HfNi3 (space group No. 221), element: Ni by r²SCAN, harmonic, at constant volume -> r²SCAN-calculated harmonic lattice heat capacity Cv at 298 K 93.2 J/(mol K)
laurite (RuS2) by r2SCAN -> lowest zone-centre optic mode frequency (negative when imaginary) 176.1 cm⁻¹, linear CTE α_avg (300 K) 6.541 10⁻⁶/K, average Grüneisen parameter at 300 K 1.555, Cp (300 K) 62.64 J/(mol K), S(298.15 K) 56.79 J/(mol K); vs measured: heat capacity 60.81 J/(mol K) (powder, 298.15 K, adiabatic calorimetry), standard entropy 54.4 J/(mol K) (pyrite type, 298 K)
FeNiAl2 (space group No. 123) by r2SCAN -> energy above the convex hull 14 meV per atom, cohesive energy per atom 4.60 eV/atom, density of states at the Fermi level 0.35 per eV per atom, Sommerfeld constant without mass enhancement 3.32 mJ/(mol K²), ρ 5.88 g/cm^3
amorphous Ge7S7Sb30Se56 by r²SCAN+rVV10 (remark: a learned potential made the glass) -> vibrational contribution to the entropy at 300 K 5.14 k_B per atom, zero-point energy 24.6 meV per atom
PtCu (space group No. 187) by r2SCAN -> energy above the convex hull 23 meV per atom, cohesive energy per atom 4.95 eV/atom, density of states at the Fermi level 0.39 per eV per atom, Sommerfeld constant without mass enhancement 1.84 mJ/(mol K²), ρ 15.72 g/cm^3, formation energy with SOC -0.153 eV/atom; vs measured: PtCu (Fm-3m): Sommerfeld coefficient 1.65 mJ/(mol K²) (disordered); PtCu (hongshiite, R-3m): density 15.75 g/cm³
BaCu2S2 (space group I4/mmm), element: Ba by r²SCAN, harmonic, at constant volume -> r²SCAN-calculated harmonic lattice heat capacity Cv at 298 K 118.5 J/(mol K)
Pa2Co6C (space group No. 225) by r2SCAN -> energy above the convex hull 77 meV per atom, cohesive energy per atom 5.55 eV/atom, density of states at the Fermi level 0.28 per eV per atom, Sommerfeld constant without mass enhancement 5.94 mJ/(mol K²), ρ 12.23 g/cm^3, formation energy with SOC -0.170 eV/atom
SrRuO4 (space group No. 88) by r²SCAN, quasi-harmonic to first order, at constant pressure, with the electrons' part, if any -> Cp(300 K) from r2SCAN 119.4 J/(mol K)
HfTa2Nb2 (space group R-3m) by r2SCAN -> energy above the convex hull 47 meV per atom, cohesive energy per atom 6.99 eV/atom, density of states at the Fermi level 1.36 per eV per atom, Sommerfeld constant without mass enhancement 16.00 mJ/(mol K²), ρ 12.87 g/cm^3, formation energy with SOC 0.037 eV/atom
NdNiSi2 (space group No. 63) by r2SCAN -> energy above the convex hull 0.0 meV per atom, density of states at the Fermi level 0.40 per eV per atom, Sommerfeld constant without mass enhancement 3.80 mJ/(mol K²), ρ 6.26 g/cm^3
Ni5RuAl6 (space group No. 65) by r2SCAN -> energy above the convex hull 25 meV per atom, cohesive energy per atom 4.94 eV/atom, density of states at the Fermi level 0.44 per eV per atom, Sommerfeld constant without mass enhancement 12.5 mJ/(mol K²), ρ 6.41 g/cm^3
NbPt9Cu2 (space group No. 123) by r2SCAN -> energy above the convex hull 23 meV per atom, cohesive energy per atom 5.79 eV/atom, density of states at the Fermi level 1.07 per eV per atom, Sommerfeld constant without mass enhancement 30.4 mJ/(mol K²), ρ 18.43 g/cm^3, formation energy with SOC -0.326 eV/atom
CaMnZnP (space group No. 129) by r2SCAN -> energy above the convex hull 138 meV per atom, cohesive energy per atom 3.18 eV/atom, density of states at the Fermi level 0.47 per eV per atom, Sommerfeld constant without mass enhancement 4.48 mJ/(mol K²), ρ 3.96 g/cm^3
Sc3Ru4In (space group No. 166) by r2SCAN -> energy above the convex hull 36 meV per atom, cohesive energy per atom 5.41 eV/atom, density of states at the Fermi level 0.74 per eV per atom, Sommerfeld constant without mass enhancement 14.00 mJ/(mol K²), ρ 8.32 g/cm^3
Mg3Ir (space group No. 194) by r2SCAN -> energy above the convex hull 16 meV per atom, cohesive energy per atom 3.40 eV/atom, density of states at the Fermi level 0.35 per eV per atom, Sommerfeld constant without mass enhancement 3.28 mJ/(mol K²), ρ 5.98 g/cm^3, formation energy with SOC -0.319 eV/atom
B4AsP3 (space group No. 215) by PBEsol -> linear CTE α_avg (300 K) 3.155 10⁻⁶/K, average Grüneisen parameter at 300 K 0.727, Cp (300 K) 122.72 J/(mol K), S(298.15 K) 90.80 J/(mol K), birefringence Δn (ne − no) 0.000
YMgCu2Ga2 (space group No. 164) by r2SCAN -> energy above the convex hull 34 meV per atom, cohesive energy per atom 3.64 eV/atom, density of states at the Fermi level 0.46 per eV per atom, Sommerfeld constant without mass enhancement 6.48 mJ/(mol K²), ρ 6.06 g/cm^3
NiRuF6 (space group No. 148) by r²SCAN+U -> lattice vibrational entropy at 50 K 11.2 J/(mol K), lattice vibrational entropy at 100 K 44.8 J/(mol K), lattice vibrational entropy at 200 K 117.6 J/(mol K), lattice vibrational entropy at 298 K 177.6 J/(mol K), lattice vibrational entropy at 600 K 301.6 J/(mol K), lattice vibrational entropy at 1000 K 400.0 J/(mol K)
Ca3Cu3Si (space group No. 12) by r2SCAN -> energy above the convex hull 62 meV per atom, cohesive energy per atom 3.46 eV/atom, density of states at the Fermi level 0.45 per eV per atom, Sommerfeld constant without mass enhancement 7.42 mJ/(mol K²), ρ 3.69 g/cm^3
TbPdTl (space group No. 189) by r2SCAN (remark: 4f levels left out) -> energy above the convex hull 0.0 meV per atom, density of states at the Fermi level 0.77 per eV per atom, Sommerfeld constant without mass enhancement 5.43 mJ/(mol K²), ρ 11.74 g/cm^3, formation energy with SOC -0.764 eV/atom
Pd2Al alloyed with Au at 6 of 16 Pd positions and Sb at 2 of 8 Al positions by r2SCAN -> relative volume of formation -7.24 %, formation energy -0.546 eV/atom, formation energy relative to competing phases 0.047 eV/atom
HfZrAl6 (space group No. 107) by r²SCAN, harmonic -> upper-to-lower edge frequency ratio of the lowest phonon band gap (r2SCAN, 1 if no gap) 1, phonon zero-point energy computed with the r2SCAN functional 44.1 meV per atom, r²SCAN-calculated S_vib at 298 K 197.6 J/(mol K)
SrCaAuAl (space group No. 38) by r2SCAN -> energy above the convex hull 77 meV per atom, cohesive energy per atom 3.23 eV/atom, density of states at the Fermi level 0.80 per eV per atom, Sommerfeld constant without mass enhancement 7.56 mJ/(mol K²), ρ 4.98 g/cm^3, formation energy with SOC -0.524 eV/atom
NbSe2 (space group No. 12) by PBEsol+DMFT -> Sommerfeld coefficient 4.758 mJ/(mol K²); vs measured: NbSe2 (P63/mmc): Sommerfeld coefficient 20.49 mJ/(mol K²)
Ca2Cu3Ge2 (space group C2/m) by r2SCAN -> energy above the convex hull 107 meV per atom, cohesive energy per atom 3.71 eV/atom, density of states at the Fermi level 0.29 per eV per atom, Sommerfeld constant without mass enhancement 4.76 mJ/(mol K²), ρ 5.46 g/cm^3
Y4C (space group No. 164) by r2SCAN -> energy above the convex hull 86 meV per atom, cohesive energy per atom 4.98 eV/atom, density of states at the Fermi level 0.67 per eV per atom, Sommerfeld constant without mass enhancement 7.85 mJ/(mol K²), ρ 4.40 g/cm^3
Ni3Ge (space group Pmmn) by r²SCAN, harmonic -> upper-to-lower edge frequency ratio of the lowest phonon band gap (r2SCAN, 1 if no gap) 1, phonon zero-point energy computed with the r2SCAN functional 35.1 meV per atom, r²SCAN-calculated S_vib at 298 K 119.2 J/(mol K)
InNiSn (space group No. 216) by r2SCAN -> lowest zone-centre optic mode frequency (negative when imaginary) 140.1 cm⁻¹, linear CTE α_avg (300 K) 14.02 10⁻⁶/K, average Grüneisen parameter at 300 K 1.970, Cp (300 K) 74.61 J/(mol K), S(298.15 K) 114.57 J/(mol K)
NaLiB2N2H10 (space group No. 2) by r2SCAN -> lattice vibrational entropy at 50 K 14 J/(mol K), lattice vibrational entropy at 100 K 48 J/(mol K), lattice vibrational entropy at 200 K 117 J/(mol K), lattice vibrational entropy at 298 K 176 J/(mol K), lattice vibrational entropy at 600 K 320 J/(mol K), lattice vibrational entropy at 1000 K 464 J/(mol K)
Cu3FeSe4 (space group No. 31) by r2SCAN -> energy above the convex hull 31 meV per atom, cohesive energy per atom 3.57 eV/atom, density of states at the Fermi level 0.42 per eV per atom, Sommerfeld constant without mass enhancement 7.92 mJ/(mol K²), ρ 5.66 g/cm^3
CsK4Pd3F12 (space group No. 204) by r2SCAN -> energy above the convex hull 72 meV per atom, cohesive energy per atom 3.59 eV/atom, density of states at the Fermi level 0.56 per eV per atom, Sommerfeld constant without mass enhancement 26.4 mJ/(mol K²), ρ 3.74 g/cm^3
ScZrNi (space group No. 8) by r2SCAN -> energy above the convex hull 70 meV per atom, cohesive energy per atom 5.08 eV/atom, density of states at the Fermi level 0.78 per eV per atom, Sommerfeld constant without mass enhancement 5.49 mJ/(mol K²), ρ 5.67 g/cm^3